We ran r2SCAN on trigonal Ba$_{2}$MoO$_{6}$Zn [P-3m1, trigonal] and found that its electron effective mass is 3.16 m₀.

We ran PBE on Na2Se [Fm-3m] (on the lattice of Na2S) and found that its calculated lowest direct bandgap is 2.229 eV.

When tetragonal ordered Mg$_{0.5}$Cd$_{0.5}$O [P-4m2, tetragonal] is calculated with HSE06, the calculated E$_{gap}$ is 2.51 eV.

We ran r2SCAN on orthorhombic distrontium silicide [Pnma, orthorhombic] and found that its high-frequency dielectric constant is 12.44, its lowest zone-center optical phonon frequency is 61 cm^-1 and its highest phonon frequency at Γ with the non-analytical term correction is 252 cm^-1.

When trigonal AsMgO$_{6}$Sb [P312, trigonal] is calculated with a calculation of effective masses (r²SCAN on HSE06's structure, without spin-orbit coupling), the effective hole mass m$_{h}$* along the direction of smallest mass is 1.92 m₀, the hole effective mass in the heaviest direction is 16.64 m₀, the energy separation to the next band at the valence band maximum is 0.49 eV, the closest approach in energy of the next band to the lowest conduction band in the vicinity of the CBM is 2.75 eV and the smallest energy separation to the next band among states near the valence band maximum is 0.07 eV.

When hexagonal B$_{5}$C$_{7}$Li$_{6}$ [P-62m, hexagonal] is calculated with PBE, the atomic volume is 7.5 Å³ per atom.

We ran r²SCAN, for the best-conducting or the mean polarisation on orthorhombic barium tritelluride [Cmcm, orthorhombic] and found that its energy of the first plasmon for the polarisation of highest conductivity or averaged over polarisations is 3.42 eV.

When Re2TbSiC [Cmcm] is calculated with r2SCAN (remark: 4f moments left out), the net magnetic moment μ is 0.00 μB/atom.

When orthorhombic Cs$_{2}$GaH$_{4}$Tl [Amm2, orthorhombic] is calculated with r2SCAN, the atomic volume is 24.8 Å³ per atom.

When cubic AuSn$_{2}$ [Pa-3, cubic] is calculated with r2SCAN, the heat of formation is -0.06 eV per atom. In the lab, AuSn2 (Pbca) shows a formation enthalpy of -10.14 kcal/mol (298.15 K).

When orthorhombic lithium gallium oxide [Pmc2$_{1}$, orthorhombic] is calculated with r²SCAN+rVV10, the atomic volume is 10.5 Å³ per atom. Measurements on LiGaO2 (Pna21) find a volume of 10.75 Å³/atom (diffraction).

We ran PW91 on trigonal BaMg$_{2}$Sb$_{2}$ [P-3m1, trigonal] and found that its calculated lowest direct bandgap is 1.567 eV.

We ran r2SCAN on rhombohedral S$_{2}$ThY [R-3m, rhombohedral] and found that its atomic volume is 22.3 Å³ per atom.

We ran r²SCAN+rVV10 on PbHfF6 [Cmme] and found that its density is 7.57 g/cm³, its formation energy ΔE$_{cp}$ relative to the most competing phases is -5 meV per atom and its cohesive energy (E$_{coh}$) is 5.47 eV per atom.

When tetragonal BeSi$_{3}$Th [I4mm, tetragonal] is calculated with r2SCAN, the heat of formation is -0.17 eV per atom.

We ran HSE06+D3 on hexagonal HeHg$_{3}$ [P6$_{3}$/mmc, hexagonal] and found that its calculated E$_{gap}$ is 0.00 eV.

We ran rev-vdW-DF2 on a 2D slab of α-germanium monoselenide (N = 5 layers) and found that its cleaving energy is 0.50 J/m².

We ran r2SCAN on Li2CdZnP2 [P-4m2] and found that its net magnetic moment μ is 0.00 μB/atom.

When calcium magnesium metasilicate diopside is calculated with LDA, the static dielectric constant κ is 8.2. As measured, CaMgSi2O6 (C2/c) has a static permittivity of 8.6 (diopside, at 1 MHz).

We ran r2SCAN on rhombohedral PSeY$_{2}$ [R-3m, rhombohedral] and found that its density is 5.09 g/cm³, its formation energy ΔE$_{cp}$ relative to the most competing phases is -21 meV per atom, its cohesive energy (E$_{coh}$) is 5.59 eV per atom and its electronic DOS g(E$_{F}$) is 0.33 per eV per atom.

When cubic Mg$_{2}$Pd$_{6}$Pr$_{3}$ [Im-3m, cubic] is calculated with r2SCAN, the density is 7.97 g/cm³, the formation energy ΔE$_{cp}$ relative to the most competing phases is 36 meV per atom and the electronic DOS g(E$_{F}$) is 0.49 per eV per atom.

We ran r2SCAN on LiIrPtGa4 [P4/mmm] and found that its shear modulus is 36.2 GPa and its Young's modulus is 99.9 GPa.

When rhombohedral ordered AlP$_{0.25}$As$_{0.75}$ [R3m, rhombohedral] is calculated with PBE+D3, the directionally averaged hole effective mass (harmonic mean) is 0.269 m₀.

When monoclinic O$_{6}$Pb$_{2}$SbTm [C2/c, monoclinic] is calculated with r2SCAN (remark: 4f moments left out), the net magnetic moment μ is 0.00 μB/atom.

When monoclinic lithium rhodate(IV) [C2/m, monoclinic] (double counting: following, kelvin: 600) is calculated with PBEsol+DMFT at 600 K, paramagnetic, the gap in the paramagnetic DMFT spectral function is 0.0 eV, the mass renormalisation factor within DMFT is 1.8, the γ per formula unit (DMFT) is 30.6 mJ/(mol K²), the maximum persistent local magnetic moment along one axis in the paramagnetic state (DMFT) is 0.6 μB and the largest DMFT instantaneous on-site magnetic moment (z component) is 1.40 μB.

When trigonal ClCu$_{3}$I$_{2}$ [P-3m1, trigonal] is calculated with r²SCAN+rVV10, the heat of formation is -0.28 eV per atom.

We ran r2SCAN on NiAs-type barium monoxide and found that its frequency of the highest optical mode at q = 0 neglecting LO–TO splitting is 392 cm^-1. When BaO (Fm-3m) is measured, the highest zone-centre phonon is 146 cm⁻¹ (infrared TO mode).

When rhombohedral Au$_{5}$Sn [R32, rhombohedral] is calculated with r²SCAN+D3(BJ)-ATM+SOC, the atomic volume is 18.0 Å³ per atom. Experiment gives it a volume of 17.88 Å³/atom (diffraction).

We ran PBE on tetragonal AuBaF [P4/nmm, tetragonal] and found that its density is 7.75 g/cm³, its formation energy ΔE$_{cp}$ relative to the most competing phases is 115 meV per atom and its cohesive energy (E$_{coh}$) is 4.24 eV per atom.

We ran rVV10 on a 2D slab of rhombohedral AsCd$_{2}$PSe$_{6}$ [R3, rhombohedral] (N = 4 layers) and found that its cleaving energy is 0.37 J/m².

We ran HSEsol on CsGeI2Cl [Cm] and found that its calculated smallest valence-to-conduction band separation at the same k-point is 1.42 eV, its density is 4.21 g/cm³ and its formation energy ΔE$_{cp}$ relative to the most competing phases is 5 meV per atom.

We ran HSE06 on monoclinic Mg(OH)$_{2}$·H$_{2}$O [C2, monoclinic] and found that its calculated smallest valence-to-conduction band separation at the same k-point is 5.28 eV.